Calculated properties

MnFe4B2P (I4/mcm); r2SCAN meta-GGA; mass density 7.05 g/cm3; formation energy with respect to competing phases 38 meV atom⁻¹; cohesive energy of the solid 5.03 eV atom⁻¹; electronic DOS g(E_F) 0.58 per eV per atom
YAuAl2 (Cmcm); r2SCAN meta-GGA; mass density 7.304 g/cm3; mean NN distance 2.723 Å; lattice constant a 4.409 Å; b-axis length 10.30 Å; unit-cell parameter c 6.804 Å; avg. NN distance at the Au site (9 neighbors) 2.812 Å
CsNa2SrPd6B2 (No. 191); r2SCAN meta-GGA; mass density 6.72 g/cm3; formation energy with respect to competing phases 38 meV atom⁻¹; cohesive energy of the solid 3.81 eV atom⁻¹; electronic DOS g(E_F) 0.22 per eV per atom
amorphous iron-cobalt-niobium-zirconium (65 at.% Fe, 17 at.% Co, 13 at.% Nb and 5 at.% Zr); r2SCAN meta-GGA (remark: a learned potential made the glass); ρ 7.975 g/cm3; formation energy per atom 0.093 eV atom⁻¹
Lu4SbAs3 (No. 221); r²SCAN+rVV10; mass density 9.02 g/cm3; formation energy with respect to competing phases 53 meV atom⁻¹; cohesive energy of the solid 5.31 eV atom⁻¹; electronic DOS g(E_F) 0.08 per eV per atom
Ag2S2O5 (No. 5); r²SCAN+rVV10; mass density 4.64 g/cm3; formation energy with respect to competing phases 64 meV atom⁻¹; cohesive energy of the solid 3.90 eV atom⁻¹
fergusonite lanthanum niobate; r2SCAN meta-GGA; mass density 5.853 g/cm3; mean NN distance 1.973 Å; lattice constant a 7.399 Å; b-axis length 11.56 Å; unit-cell parameter c 5.240 Å; interaxial angle β in the conventional cell 131.5 °; vs measured: density = 5.906 g/cm³ (monoclinic, powder, X-ray density, XRD unit cell), a = 7.358, b = 11.538, c = 5.213 Å (single crystal, single-crystal X-ray diffraction, on the paper's own axes)
amorphous Ta59La41 oxide; r²SCAN+rVV10 (remark: a learned potential made the glass); ρ 7.337 g/cm3; elastic modulus 87.695 GPa; average number of nearest neighbors per cation 6.474; average bond length 2.224 Å; formation energy per atom -3.380 eV atom⁻¹
UGeO4 (I41/amd); r²SCAN+U; mass density 7.57 g/cm3; formation energy with respect to competing phases -3 meV atom⁻¹
fluorite cadmium(II) fluoride; r2SCAN meta-GGA; mass density 6.385 g/cm3; mean NN distance 2.333 Å; lattice constant a 5.388 Å; average distance from Cd to its 8 nearest neighbors 2.333 Å; vs measured: density = 6.382 g/cm³ (293 K, given as specific gravity), a = 5.41 Å (CaF2 type)
LaScGeO5 (C2/c); r2SCAN meta-GGA; mass density 5.17 g/cm3
Sr3Ir (Pnma); r2SCAN meta-GGA; mass density 5.31 g/cm3; formation energy with respect to competing phases 53 meV atom⁻¹; cohesive energy of the solid 3.29 eV atom⁻¹; electronic DOS g(E_F) 0.53 per eV per atom
Ag4NiTe4 (No. 11); r²SCAN+rVV10; mass density 8.24 g/cm3; formation energy with respect to competing phases 57 meV atom⁻¹; cohesive energy of the solid 3.15 eV atom⁻¹; electronic DOS g(E_F) 0.26 per eV per atom
Hf4Si3GeS4 (No. 121); r²SCAN+rVV10; mass density 8.298 g/cm3; mean NN distance 2.600 Å; lattice constant a 5.013 Å; unit-cell parameter c 15.91 Å; avg. NN distance at the Hf site (9 neighbors) 2.727 Å
CrCoIrPdPtZn3 (P4/nmm); r2SCAN meta-GGA; mass density 12.53 g/cm3; cohesive energy of the solid 4.01 eV atom⁻¹; electronic DOS g(E_F) 0.387 per eV per atom
La3Ti2Ge4N11 (No. 32); r2SCAN meta-GGA; mass density 5.45 g/cm3; cohesive energy of the solid 5.48 eV atom⁻¹